MACE-MPA-0+D3(BJ) (machine-learned potential) gives LiTiNO [Pmmn] an atomic volume of 9 Å³ per atom.
r²SCAN+rVV10 gives Y8GeSb3Te4 [R-3m] a K_0 of 66 GPa.
hybrid DFT (HSE06) predicts that alpha-Ga2O3 [R-3c] has an atomic volume of 10 Å³ per atom. In the lab, Ga2O3 (C2/m) shows a volume of 10.44 Å³/atom (273 K, diffraction).
hybrid DFT (HSE06) predicts that the (100) face of Cs2AgCuBr6 [No. 139] (3.7 Å film) has a calculated band gap of 1.2 eV.
HSE06 + spin-orbit coupling predicts that hole-type charge carriers in HfIr3B4 [No. 176] has a Seebeck coefficient at 600 K and a carrier concentration of 1e+18 cm⁻³ of 6 uV/K, a Seebeck coefficient at 600 K and a carrier concentration of 1e+19 cm⁻³ of 6 uV/K, a Seebeck coefficient at 600 K and a carrier concentration of 1e+20 cm⁻³ of 6 uV/K and a Seebeck coefficient at 600 K and a carrier concentration of 1e+21 cm⁻³ of -1 uV/K.
DFT (r2SCAN) gives ScFeCo2C [No. 123] an elastic shear modulus of 91.9 GPa, a modulus of elasticity of 233 GPa, a transverse contraction ratio of 0.27, a mass density of 6.80 g cm⁻³, a bulk modulus of 166 GPa and an A_U of 0.49.
DFT (r2SCAN) predicts that SnPbSi [No. 156] (remark: without LO-TO splitting) has an ω_max(Γ) of 423 cm⁻¹.
r²SCAN+rVV10 predicts that RbPdSe [C2/m] has a plasma energy of 3.11 eV, an rms band velocity at the Fermi level of 6.45 ×10⁵ m/s, a product of resistivity and mean free path of 34.3 ×10⁻¹⁶ Ω m², a minimum plasma frequency of 0.14 eV, a maximum plasma frequency of 5.03 eV and a ρ × λ (best axis) of 13.5 ×10⁻¹⁶ Ω m².
DFT (r2SCAN) gives LiMnAs [No. 129] a magnitude of the Mn quadrupole coupling constant of 14.0 MHz, a highest pure quadrupole resonance frequency of manganese of 4.21 MHz, a V_zz at the As nucleus of -1.83 ×10²¹ V/m², an asymmetry parameter of the electric field gradient at As of 0.00, a magnitude of the As quadrupole coupling constant of 13.8 MHz and a highest pure quadrupole resonance frequency of arsenic of 6.89 MHz.
r²SCAN+U predicts that Mg3VO4 [No. 65] has a second-order elastic constant C11 of 356 GPa, a second-order elastic constant C12 of 89.3 GPa, a second-order elastic constant C13 of 84.2 GPa, a second-order elastic constant C22 of 335 GPa, a second-order elastic constant C23 of 87.4 GPa and a second-order elastic constant C33 of 332 GPa.
r²SCAN+rVV10 gives Sr6IrCu [No. 12] (remark: metallic, and in good metals electrons carry most of the heat) a ratio of bulk modulus to shear modulus of 1.70, a longitudinal speed of sound of 2.79 km s⁻¹, a transverse speed of sound of 1.60 km s⁻¹, an average sound velocity of 1.78 km s⁻¹, a Debye temperature of 152 K and a minimum lattice thermal conductivity κ_min of 0.27 W/(m K).
WC predicts that Ba3Mg2Cu2As4 [No. 164] (remark: doubtful: it includes the strain energy of another functional's geometry) has a ΔE_f of -0.8 eV/atom.
DFT (r2SCAN) predicts that AgAlSeS [No. 24] has a Fröhlich coupling constant α for electrons of 0.511, an electron polaron binding energy of 18 meV, an electron polaron effective mass of 0.23 m_0, a hole Fröhlich parameter α_h of 1.17, a binding energy of the hole polaron of 42 meV and a polaron-renormalized hole effective mass of 1.4 m_0.
r²SCAN + spin-orbit coupling predicts that electrons in the conduction band of HgZn2Te3 [No. 9] has a maximum PF/τ at room temperature of 1.0 ×10¹⁰ W/(m K² s), a maximum PF/τ at 600 K of 5.5 ×10¹⁰ W/(m K² s) and a maximum PF/τ at 900 K of 19 ×10¹⁰ W/(m K² s).
DFT (r2SCAN) gives NaTl7U2O10 [P1] a magnetic moment per atom of 0.0 μB per atom.
DFT (r2SCAN) gives Pt4CuZn [No. 123] a mean Bader basin volume V_Bader of Pt of 16.5 Å³, a mean Bader basin volume V_Bader of Cu of 10.0 Å³ and a mean Bader basin volume V_Bader of Zn of 9.9 Å³.
DFT (r2SCAN) predicts that YScO2S [No. 99] has an atomic volume of 17 Å³ per atom.
DFT (r2SCAN) gives NaGdHgPb [F-43m] a N(E_F) with SOC of 0.12 per eV per atom.
HSE06 + spin-orbit coupling gives electrons in AgInSeS [I212121] a Seebeck coefficient at room temperature and a carrier concentration of 1e+18 cm⁻³ of -240 uV/K, a Seebeck coefficient at room temperature and a carrier concentration of 1e+19 cm⁻³ of -86 uV/K and a Seebeck coefficient at room temperature and a carrier concentration of 1e+20 cm⁻³ of -24 uV/K.
hybrid DFT (HSE06) gives LiGeSbTe3 [No. 156] a calculated band gap of 1.1 eV.
DFT (r2SCAN) gives MnZn2 [P6/mmm] an atomic volume of 14 Å³ per atom.
DFT (r2SCAN) predicts that Sr2ScUS6 [No. 14] has an average electron effective mass of 3.70 m_0.
DFT (r2SCAN) predicts that Cu2Ga3 [No. 164] has a magnetic moment per atom of 0.0 μB per atom.
r²SCAN+U predicts that InCrSbO6 [No. 102] (at 600 K) has a 50% thermal conductivity accumulation frequency of 79 cm⁻¹ and a 90% thermal conductivity accumulation frequency of 194 cm⁻¹.